Computed values

With r2SCAN meta-GGA, we obtain for MnCoRuGa (F-43m) a spectral reflectance R(λ) at 450 nm of 53 %, a spectral reflectance R(λ) at 550 nm of 53 %, a spectral reflectance R(λ) at 633 nm of 55 % and a spectral reflectance R(λ) at 650 nm of 54 %.
With r2SCAN meta-GGA, we obtain for a neutral V_O center in c-ZrO2 (in the oxygen-rich limit) a formation energy before geometry optimization of 6.36 eV and a net magnetic moment change Δμ of 0.0 μB.
Calculations on SrCa3Si2 (Pmc21) with HSE06 hybrid DFT yield a theoretical direct band gap of 0.81 eV and a theoretical fundamental gap including spin–orbit effects of 0.80 eV.
Calculations on ScYCF2 (P3m1, No. 156) with r2SCAN meta-GGA yield a r.m.s. amplitude of thermal vibration of F along the c-axis at T = 298 K of 0.090 Å and a root-mean-square displacement of fluorine perpendicular to the c axis at 298 K of 0.092 Å.
With r2SCAN+rVV10, we obtain for NiH3IO6·6H2O (Pc, No. 7) a conduction-band density-of-states effective mass of 0.77 m_e, an electron effective density of states (Nc) at room temperature of 1.7e+19 cm⁻³, a CB1–CB2 separation within the CBM spin channel of 0.43 eV, an opposite-spin CB edge relative to the overall CB minimum of 0.01 eV, a mh* of 49 m_e and a mh* (DOS) of 14 m_e.
With r2SCAN meta-GGA, we obtain for α-V2Zn2O7 a volume of 13 A^3/atom. When V2Zn2O7 (C2/m) is measured, the volume is 12.71 Å³/atom (diffraction).
With BEEF-vdW, we obtain for Ni2PdPt2Fe2 (C2/m, No. 12) a DOS near EF (about ±0.2 eV) of 0.847 states/eV per atom, a near-EF spin polarization of -60.65 % and a largest atomic spin magnetic moment of 2.879 μB.
With r2SCAN+rVV10, we obtain for HfScYSe5 (P2/c, No. 13) a magnetic moment of 0.0 μB per atom.